When Ag2Cs3NaP2 in Pm, No. 6 is calculated with hybrid DFT (HSE06), the calculated electronic band gap is 1.5 eV.

We ran r2SCAN+rVV10 on CdSb-type ZnAs(100) covered by C15 HfMo2(100) (remark: this method failed a lab check: work of separation) and found that its work per unit area to separate the interface into two free surfaces is 3.69 J/m2.

When Al6AsB2N4Sb3 in Cm, No. 8 is calculated with DFT (PBEsol), the calculated electronic band gap is 0.0 eV.

We ran DFT (PBEsol) on Cu4Ga2MnZn in P4/mmm, No. 123 and found that its magnetic moment is 0.4 Bohr magnetons per atom.

When Im-3m Mo(111) on Fm-3m Cu(111) is calculated with r2SCAN+rVV10, the work per unit area to separate the interface into two free surfaces is 3.49 J/m2, the shortest nearest-neighbour distance across the interface is 2.38 Å and the Φ(Mo) − Φ(Cu) is -0.947 eV.

In experiments on LuMn2O5 (Pbam), the density is 7.05 g/cm³ (X-ray). We ran DFT (r2SCAN) on LuMn2O5 in Pbam and found that its ρ is 7.17 g/cm3, its formation energy with respect to competing phases is -40 meV atom⁻¹ and its E_coh is 5.83 eV atom⁻¹.

When ClLaO4S in P2_1/c, No. 14 is calculated with DFT (r2SCAN), the K/G is 2.16, the speed of longitudinal sound waves is 4.60 km/s, the S-wave velocity VS is 2.46 km/s, the mean acoustic wave velocity is 2.75 km/s, the θD is 327 K and the κ_min is 0.85 W/(m·K).

When La2Mn2O3Se2 in I4/mmm, No. 139 is calculated with DFT (r2SCAN), the frequency of the lowest Γ-point optical mode (negative values denote imaginary frequencies) is 59.65 cm^-1.

We ran r2SCAN+rVV10 with HSE06 band edges on a zinc-on-barium antisite defect in Ba2Bi2Zn in Ibam, No. 72 (growth conditions most conducive to defect formation) (remark: further charges may be stable) and found that its defect formation energy E^f for a mid-gap Fermi level is 1.35 eV.

We ran r2SCAN shifted to the HSE06 gap on HNa2P in Cmcm, No. 63 and found that its refractive index at 589 nm for light polarized along a is 2.44, its refractive index nb at 589 nm is 2.03 and its real part of the refractive index for E ∥ c at 589 nm is 2.44.

We ran r2SCAN+rVV10 on Nb2S10Si in P2_12_12, No. 18 and found that its C44 is 4.7 GPa, its C55 is 16.5 GPa and its C66 is 9.4 GPa.

When Al5Cu2 in C2/c, No. 15 is calculated with DFT (r2SCAN), the mean Bader atomic volume of copper is 26.6 Å3 and the mean Bader atomic volume of aluminum is 10.6 Å3.

We ran DFT (PBEsol) on Au2CdGa in P6_3/mmc, No. 194 and found that its formation enthalpy is -0.2 eV atom⁻¹.

When CsAgMoCl6 in P312 is calculated with r2SCAN+U+rVV10, the volume is 33 Å³ per atom.

Measurements on Si2Ti (Fddd) find a bulk modulus of 148.9 GPa (single crystal, Hill average of Nakamura's measured elastic constants). When C54 Si2Ti in Fddd, No. 70 is calculated with DFT (r2SCAN), the incompressibility is 149 GPa.

When O6SbSr2Zn in I4/m, No. 87 is calculated with DFT (r2SCAN), the reflectance dip wavelength is 540 nm and the reflectance at the local minimum of the reflection spectrum is 2 %.

When Pd(001) on top of rock salt-structured KBr(001) is calculated with r2SCAN+rVV10 (remark: this method failed a lab check: a work of adhesion's change between two substrates), the reversible work per unit area to separate the interface into two free surfaces is 0.660 J/m2, the Wad (capped at 2γ_metal) is 0.660 J/m2 and the Young–Dupré contact angle is 133 degrees.

When Ti3Ni2Pd2As4 in Pm is calculated with DFT (r2SCAN), the C44 is 63.4 GPa, the C55 is 63.1 GPa, the C66 is 76.1 GPa, the C15 is -0.7 GPa, the C25 is 2.4 GPa and the C35 is -8.1 GPa.

When BaAu2Al2 in C2/c is calculated with DFT (r2SCAN), the Vzz at the Ba nucleus is 1.69 ×10²¹ V/m², the ηQ(Ba) is 0.37, the absolute value of the nuclear quadrupole coupling constant of barium is 9.64 MHz, the position of the highest-frequency peak in the barium NQR spectrum is 4.93 MHz, the Vzz at the Al nucleus is 2.02 ×10²¹ V/m² and the ηQ(Al) is 0.47.

When CrMn3S6(10-10) surface in R-3, No. 148 (terminated by CrMn3S6 over CrMn3S6) is calculated with DFT (r2SCAN), the half the trace of the surface stress tensor (tensile positive) is 0.2 N/m.

Experiment gives C7H4N3OTl (P-1) a volume of 12.14 Å³/atom (120 K, diffraction). We ran r2SCAN+rVV10 on C7H4N3OTl in P-1, No. 2 and found that its volume is 12 Å³ per atom.

We ran DFT (r2SCAN) on YCu2InO4 in P-3m1 and found that its 298 K rms displacement ⟨u_c²⟩^(1/2) of yttrium atoms is 0.129 Å, its Y RMS displacement ⊥ c at 298 K is 0.060 Å, its 298 K rms displacement ⟨u_c²⟩^(1/2) of copper atoms is 0.071 Å, its Cu RMS displacement ⊥ c at 298 K is 0.129 Å, its 298 K rms displacement ⟨u_c²⟩^(1/2) of indium atoms is 0.090 Å and its In RMS displacement ⊥ c at 298 K is 0.070 Å.

When P2/c Lu2WO6(001) on Pm-3m BaSnO3(110) is calculated with r2SCAN+rVV10 with HSE06 band edges, the hole barrier from Lu2WO6 into BaSnO3 is -0.425 eV and the electron barrier from BaSnO3 into Lu2WO6 is 1.73 eV.

When antiperovskite K3AuO(110) on top of tetragonal CuInSe2(101) is calculated with r2SCAN+rVV10 with HSE06 band edges, the hole barrier from K3AuO into CuInSe2 is 0.508 eV and the electron barrier from CuInSe2 into K3AuO is 1.17 eV.